crystal, space group, case, theory, result, measured
antifluorite K₂O, -, -, PET-OMAD-S (machine-learned potential), lowest optical phonon at the zone centre (negative if imaginary) 153.3 cm⁻¹; mean linear thermal expansion coefficient at 300 K 40.50 10⁻⁶/K; mean Grüneisen parameter at 300 K 2.089; heat capacity at constant pressure at 300 K 76.47 J/(mol K); entropy at 298.15 K 106.95 J/(mol K), "heat capacity 77.4 J/(mol K) (298.15 K), standard entropy 94.14 J/(mol K) (298 K)"
Li, #225, -, PBEsol, mean linear thermal expansion coefficient at 300 K 38.45 10⁻⁶/K; mean Grüneisen parameter at 300 K 0.832; heat capacity at constant pressure at 300 K 23.58 J/(mol K); entropy at 298.15 K 26.72 J/(mol K), "Li (Im-3m): heat capacity 24.41 J/(mol K), standard entropy 29.1 J/(mol K) (298.15 K, evaluated compilation); Li (bcc, Im-3m): linear thermal expansion coefficient 47 10⁻⁶/K, Grüneisen parameter 0.9"
Ag₃AsS₄, #121, element: Ag, "PET-MAD, harmonic, on a structure that the potential relaxed and DFT didn't", ratio of the lowest phonon gap's upper edge to its lower (1 if there is no gap) by a learned potential 1.19; zero-point energy by a learned potential 30.6 meV per atom; vibrational entropy at 298 K by a learned potential 320.0 J/(mol K); mean frequency of Ag's vibrations by a learned potential 63 cm⁻¹; mean force constant of Ag by a learned potential 41 N/m; root-mean-square displacement of Ag along one axis at 0 K by a learned potential 0.0608 Å, -
Zr₂SnB₂, #187, -, "PBEsol, harmonic, at constant volume", harmonic heat capacity at 298 K by PBEsol 97.0 J/(mol K), -
Ba₅Al₁₂, #71, -, "PBEsol, harmonic", ratio of the lowest phonon gap's upper edge to its lower (1 if there is no gap) by PBEsol 1; zero-point energy by PBEsol 30.4 meV per atom; vibrational entropy at 298 K by PBEsol 609 J/(mol K); harmonic heat capacity at 298 K by PBEsol 398 J/(mol K), -
SrGaSiH, P3m1, -, PET-OMAD-S (machine-learned potential), lowest optical phonon at the zone centre (negative if imaginary) 128.0 cm⁻¹; mean linear thermal expansion coefficient at 300 K 17.79 10⁻⁶/K; thermal expansion coefficient across the c axis at 300 K 6.526 10⁻⁶/K; thermal expansion coefficient along the c axis at 300 K 40.33 10⁻⁶/K; mean Grüneisen parameter at 300 K 1.488; heat capacity at constant pressure at 300 K 77.24 J/(mol K), -
AgScS₂, #227, -, "r²SCAN, harmonic", ratio of the lowest phonon gap's upper edge to its lower (1 if there is no gap) by r2SCAN 1.08; zero-point energy by r2SCAN 31.1 meV per atom; vibrational entropy at 298 K by r2SCAN 147.6 J/(mol K), -
MgNi₃N, #221, -, "PET-OMat, quasi-harmonic to first order, at constant pressure (on a structure that the potential relaxed and DFT didn't)", heat capacity at constant pressure at 300 K by a learned potential 108.5 J/(mol K), -